Computed values

Formula; Symmetry; Functional; Remark; net spin moment [μB/atom]; observed
Ba4 Ga3 Ir2; C2/m; r²SCAN; -; 0.07; -
Cu5Nb24S40; Cm; r²SCAN; the magnetic order is undecided; 0.00; -
Cs1 F4 Hg1; C2/c; r²SCAN; -; 0.00; -
Mg2 O18 Ru7; P-1; r²SCAN; -; 0.00; -
S1 Si3 Th4; I4/mmm; r2SCAN+rVV10; -; 0.00; -
Nb3 S6 V1; P6_322; r²SCAN; the magnetic order is undecided; 0.00; -
As1 Eu1 Pt1; I4_1md; r²SCAN; -; 0.00; saturation moment per atom 2.333 μB (tetragonal LaPtSi-type, single crystal, in a saturating field, 2 K, isothermal magnetisation)
ordered SrZr0.75Ti0.25O3; P4/mmm; r²SCAN; -; 0.00; -